{"compound": "M-YTaO₄", "system": "Mg_Y, in the growth that favours it most", "method": "r²SCAN with HSE06 band edges", "remark": "further charges may be stable", "E_f(q = +1, E_F = E_VBM) [eV]": 2.37, "E_f(q = -1, E_F = E_VBM) [eV]": 3.49}
{"compound": "BaMo₆Te₈", "space_group": "R3̄, no. 148", "system": "neutral Va_Te (4-fold site), 30-atom cell", "method": "r2SCAN meta-GGA", "mean outward relaxation of the nearest neighbours around the defect [Å]": 0.035, "largest displacement of a host atom [Å]": 0.178}
{"compound": "inverse Heusler Fe₂CoAl", "system": "Si_Al, 1 in 8", "method": "DFT (PBEsol)", "unit-cell edge length a [Å]": 5.612, "avg. dopant–NN distance (8 neighbors) [Å]": 2.382, "lattice volume change on a per-atom basis [%]": -0.816}
{"compound": "Ag₂SnF₇", "space_group": "C2/c, no. 15", "method": "r2SCAN meta-GGA", "occupation n_2p per F atom": 5.6, "occupied F 2p band center relative to the valence band maximum [eV]": -3.62}
{"compound": "Cs₂VSeS₂", "space_group": "C2/m, no. 12", "method": "r²SCAN+rVV10", "electron DOS effective mass [m₀]": 3.9, "effective density of states in the conduction band at 300 K [cm^-3]": 1.9e+20, "energy separation between the two lowest conduction bands [eV]": 0.42, "effective mass of a hole (m*_h) [m₀]": 5.4, "hole DOS effective mass [m₀]": 8.4, "effective density of states at the valence band edge at 300 K [cm^-3]": 6.1e+20}
{"compound": "LaHf2CuP4", "space_group": "Cmcm", "method": "r2SCAN meta-GGA", "stiffness coefficient c11 [GPa]": 219, "stiffness coefficient c12 [GPa]": 78.1, "stiffness coefficient c13 [GPa]": 56.5, "stiffness coefficient c22 [GPa]": 176, "stiffness coefficient c23 [GPa]": 78.6, "stiffness coefficient c33 [GPa]": 175}
{"compound": "Ba₂GdBiO₆", "space_group": "C2/m, no. 12", "method": "r2SCAN meta-GGA", "hole mass 16° off the a-axis [m₀]": 1.6, "b-axis hole effective mass [m₀]": 3.0, "hole effective mass m_h* at 16° from the (001) normal [m₀]": 3.4}
{"compound": "Ca2PdGa3", "space_group": "Cm", "system": "(20-1) surface", "method": "r2SCAN meta-GGA", "r2SCAN E_ads(N₂, molecular) [eV]": -0.27}
{"compound": "Co₂Mn₃O₈", "space_group": "Pmn2₁, no. 31", "method": "r2SCAN meta-GGA", "formation energy from the elements [eV per atom]": -1.8}
{"compound": "CsH₂I", "space_group": "Pmmn, no. 59", "method": "DFT-LDA", "remark": "without LO-TO splitting", "highest optical phonon frequency at Γ [cm^-1]": 4000}
{"compound": "Cr₃.₇₅V₁.₂₅Si₃", "space_group": "I4/mcm, no. 140", "system": "randomly mixed alloy", "method": "r2SCAN meta-GGA", "V/N [Å3/atom]": 12}
{"compound": "Ag₂ZnSiTe₄", "space_group": "I4̄, no. 82", "method": "r²SCAN+rVV10", "centroid of the Ag-projected phonon DOS [cm^-1]": 80, "centroid of the Zn-projected phonon DOS [cm^-1]": 137, "centroid of the Si-projected phonon DOS [cm^-1]": 314, "centroid of the Te-projected phonon DOS [cm^-1]": 112}
{"compound": "CsYb₃Se₄", "space_group": "P6₃/mmc, no. 194", "method": "r²SCAN+rVV10", "shortest Yb–Se distance [Å]": 2.81, "shortest Cs–Se distance [Å]": 3.56}
{"compound": "Fr₄ICl₃", "space_group": "Cmmm, no. 65", "method": "r²SCAN+SOC", "spin splitting of the valence band [meV]": 0.00, "VB spin-splitting coefficient α [eV Å]": 0.00, "conduction-electron spin splitting [meV]": 0.00, "spin-splitting parameter α of the conduction band [eV Å]": 0.00}
{"compound": "Gd5Y3O12", "space_group": "I212121", "system": "at 300 K", "method": "r2SCAN meta-GGA", "lattice thermal conductivity κ_L in the a direction [W m⁻¹ K⁻¹]": 9.9, "lattice thermal conductivity along [010] [W m⁻¹ K⁻¹]": 9.9, "lattice thermal conductivity along the c axis [W m⁻¹ K⁻¹]": 9.5}
{"compound": "In₄GaAsSb₄", "space_group": "R3m, no. 160", "system": "at 1.5 GPa", "method": "BLYP", "density of states N(E) averaged over approximately E_F ± 0.2 eV [states/eV per atom]": 0.048}
{"compound": "Ca₂Cu₃Al", "space_group": "P6₃/mmc, no. 194", "method": "r2SCAN meta-GGA", "EFG V_zz (Ca) [×10²¹ V/m²]": 0.85, "asymmetry parameter of the electric field gradient at Ca": 0.00, "magnitude of the Ca quadrupole coupling constant [MHz]": 0.843, "highest zero-field quadrupole resonance frequency of the Ca nuclei [MHz]": 0.181, "EFG V_zz (Cu) [×10²¹ V/m²]": -2.11, "asymmetry parameter of the electric field gradient at Cu": 0.82}
{"compound": "Na₂BaMnCl₈", "space_group": "P2/m, no. 10", "method": "r²SCAN+U+rVV10 shifted to the HSE06 gap", "calculated absorption onset relative to the band gap [eV]": 0.01, "energy at which direct absorption first reaches 10 per micrometre [eV]": 2.20, "direct contribution to the absorption coefficient at 589 nm [per μm]": 4.9, "ideal solar cell efficiency for a 0.5 μm thick absorber with direct absorption only [%]": 29.2}
{"compound": "WMo₂S₆", "space_group": "P3m1, no. 156", "method": "r²SCAN and r²SCAN+rVV10", "remark": "signs depend on the cell's orientation", "electronic contribution to the Pockels coefficient r22 [pm/V]": 0.13, "electronic contribution to the Pockels coefficient r51 [pm/V]": -0.05, "electronic contribution to the Pockels coefficient r13 [pm/V]": -0.02, "electronic contribution to the Pockels coefficient r33 [pm/V]": 0.01}
{"compound": "YIrBi", "space_group": "P-62m", "system": "193Ir Mössbauer spectrum", "method": "r2SCAN meta-GGA", "mean IS (vs. metallic Ir) [mm/s]": -0.03}
{"compound": "Ag₄CdHgBr₈", "space_group": "Amm2, no. 38", "method": "HSE06 hybrid DFT", "formation energy from the elements [eV per atom]": -0.7}
{"compound": "AcBi₂", "space_group": "C2/m, no. 12", "method": "r²SCAN+rVV10", "crystallographic density D_x [g/cm3]": 10.02, "decomposition energy (negative if stable) [meV atom⁻¹]": 7, "cohesive energy of the solid [eV per atom]": 3.83, "density of states at the Fermi level [per eV per atom]": 0.38}
{"compound": "Ba2Sr2Bi2O", "space_group": "I4/mmm", "method": "r²SCAN+rVV10", "occupation n_5p per Ba atom": 6.0, "occupied Ba 5p band center relative to the valence band maximum [eV]": -13.60, "occupation n_6s per Bi atom": 1.8, "occupied Bi 6s band center relative to the valence band maximum [eV]": -9.66, "occupation n_6p per Bi atom": 4.9, "occupied Bi 6p band center relative to the valence band maximum [eV]": -1.14}
{"compound": "Rb₃Bi₃ZrS₈", "space_group": "R3̄m, no. 166", "method": "r²SCAN+rVV10", "magnitude of the Bi quadrupole coupling constant [MHz]": 47.1, "highest zero-field quadrupole resonance frequency of the Bi nuclei [MHz]": 7.53, "EFG V_zz (Zr) [×10²¹ V/m²]": 2.31, "asymmetry parameter of the electric field gradient at Zr": 0.00, "magnitude of the Zr quadrupole coupling constant [MHz]": 9.82, "highest zero-field quadrupole resonance frequency of the Zr nuclei [MHz]": 2.95}
{"compound": "FeAsP", "space_group": "P21/c", "method": "r²SCAN+SOC", "remark": "The undoped crystal's own electrons and holes change the coefficient by 10 μV/K or more up to 10¹⁹ per cm³ at 600 K and up to 10²⁰ at 900 K, and the second set's often at heavier doping and lower temperature too. Those values, of which some even have their sign reversed, hang on the gap, and on giving electrons and holes the same relaxation time. r2SCAN usually makes a gap too narrow", "n_i at 300 K [cm^-3]": 3.2e+15, "n_i at 600 K [cm^-3]": 2.5e+18, "n_i at 900 K [cm^-3]": 3.3e+19}
{"compound": "Ca3Ir4Ge13", "space_group": "Pm-3n", "method": "r2SCAN meta-GGA", "shear elastic modulus [GPa]": 61.4, "Young's modulus [GPa]": 155, "Poisson's ratio σ": 0.26, "crystallographic density D_x [g/cm3]": 8.23, "hydrostatic bulk modulus [GPa]": 108, "universal anisotropy factor A_U": 0.13}
{"compound": "Na₃Nd₂ErS₆", "space_group": "C2/m, no. 12", "method": "r2SCAN meta-GGA", "V/N [Å3/atom]": 24}
{"compound": "PtAu₄Zn₅", "space_group": "P4/mmm, no. 123", "method": "r2SCAN meta-GGA", "imaginary part of the interband dielectric function at 0.5 eV": 77, "imaginary part of the interband dielectric function at 0.75 eV": 29, "imaginary part of the interband dielectric function at 1 eV": 18, "imaginary part of the interband dielectric function at 1.25 eV": 11, "imaginary part of the interband dielectric function at 1.5 eV": 6.5, "imaginary part of the interband dielectric function at 2 eV": 6.0}
{"compound": "La₃Ir₂Pd₂Sn₄", "space_group": "Immm, no. 71", "method": "r2SCAN meta-GGA", "average interband ε₂ between 800 and 2500 nm": 29}
{"compound": "SbB₃O₆", "space_group": "C2, no. 5", "method": "PET-OMAD-S (machine-learned potential)", "isotropic shear modulus μ (Hill approximation) [GPa]": 38.27, "VRH-averaged elastic modulus E [GPa]": 94.09, "VRH Poisson's ratio": 0.229, "longitudinal wave speed c_L in a polycrystal [km/s]": 5.426, "transverse wave speed c_T in a polycrystalline solid [km/s]": 3.216, "θ_D^el [K]": 473.6}
{"compound": "NdMnGe", "space_group": "P4/nmm, no. 129", "method": "r²SCAN+SOC", "remark": "not the ground state", "density of states N(E) averaged over approximately E_F ± 0.4 eV [states/eV per atom]": 1.069, "maximum local spin moment [Bohr magnetons]": 3.380, "max. abs. orbital moment on a single atom [Bohr magnetons]": 0.603, "observed": "ordered moment = 3.17 μB (for Mn, 2 K, neutron powder diffraction)"}
{"compound": "Ti₈NiAu₃", "space_group": "P4/mmm, no. 123", "method": "r2SCAN meta-GGA", "shear elastic modulus [GPa]": 59.4, "Young's modulus [GPa]": 157, "Poisson's ratio σ": 0.32, "crystallographic density D_x [g/cm3]": 8.74, "hydrostatic bulk modulus [GPa]": 147, "universal anisotropy factor A_U": 1.4}